Crystal, Space group, Case, Functional, Remark, Result, experiment
Cmcm YGe3(001) on Pm-3m MgAg(111), -, -, r²SCAN+rVV10, -, work of separation 1.77 J/m²; shortest distance across 2.50 Å; contact potential 0.27 eV, -
monoclinic La3CoC4, No. 12, "(0 0 1) surface plane, spin-restricted", r²SCAN+rVV10, -, work function 2.41 eV, -
θ-CuGa2, P4/mmm, -, r²SCAN+rVV10, -, net moment 0.00 μB per atom, -
rhombohedral FeTi2(PO4)3, No. 167, -, r2SCAN, -, energy above hull 21 meV/atom; cohesive energy 5.83 eV/atom; density 3.30 g/cm³, -
trigonal Zr2PdAu3Al2, No. 156, -, HSE06, -, density of states within about 0.2 eV of the Fermi level 0.344 states/eV per atom, -
SnB12H12, C2/c, -, r2SCAN, -, "electrons per atom (filled shells, Sn 5s) 1.9; band centre from the valence band top (filled shells, Sn 5s) -3.58 eV; electrons per atom (filled shells, Sn 5p) 0.9; band centre from the valence band top (filled shells, Sn 5p) -3.73 eV; electrons per atom (filled shells, B 2p) 2.4; band centre from the valence band top (filled shells, B 2p) -2.98 eV", -
α-lithium metaaluminate, -, -, r²SCANh, -, energy of formation -3.00 eV per atom, "LiAlO2 (P41212): formation enthalpy -1190 kJ/mol, or -3.08 eV/atom (298 K, Kubaschewski's thermochemical tables)"
monoclinic Li3BiMnO6, No. 5, -, r²SCAN+U, -, "electrons per atom (filled shells, Bi 6s) 1.0; band centre from the valence band top (filled shells, Bi 6s) -8.39 eV; electrons per atom (filled shells, Bi 6p) 1.1; band centre from the valence band top (filled shells, Bi 6p) -3.72 eV; electrons per atom (filled shells, Mn 3d) 4.8; band centre from the valence band top (filled shells, Mn 3d) -3.26 eV", -
tetragonal Ti5WRh4, No. 123, -, r2SCAN, -, states at Fermi level with spin-orbit coupling 0.82 per eV per atom; cohesive energy with spin-orbit coupling 5.85 eV/atom, -
tetragonal CdAlGeAs3, No. 82, -, r²SCAN+rVV10, -, calculated band gap 0.90 eV, -
corundum (aluminium oxide), -, nearest-neighbor C_Al–Zn_Al pair, r2SCAN, -, transition level above valence band (+3/+2) -0.42 eV; transition level above valence band (+2/+1) -0.04 eV; transition level above valence band (+1/0) 0.50 eV; transition level above valence band (0/-1) 4.24 eV; transition level above valence band (-1/-2) 4.69 eV, -
melt-quenched amorphous Ge32Se43S25, -, -, r²SCAN+rVV10, a learned potential made the glass, harmonic heat capacity (100 K) 0.229 J/(g K); harmonic heat capacity (150 K) 0.287 J/(g K); harmonic heat capacity (200 K) 0.320 J/(g K); harmonic heat capacity (250 K) 0.339 J/(g K); harmonic heat capacity (300 K) 0.351 J/(g K); harmonic heat capacity (400 K) 0.364 J/(g K), -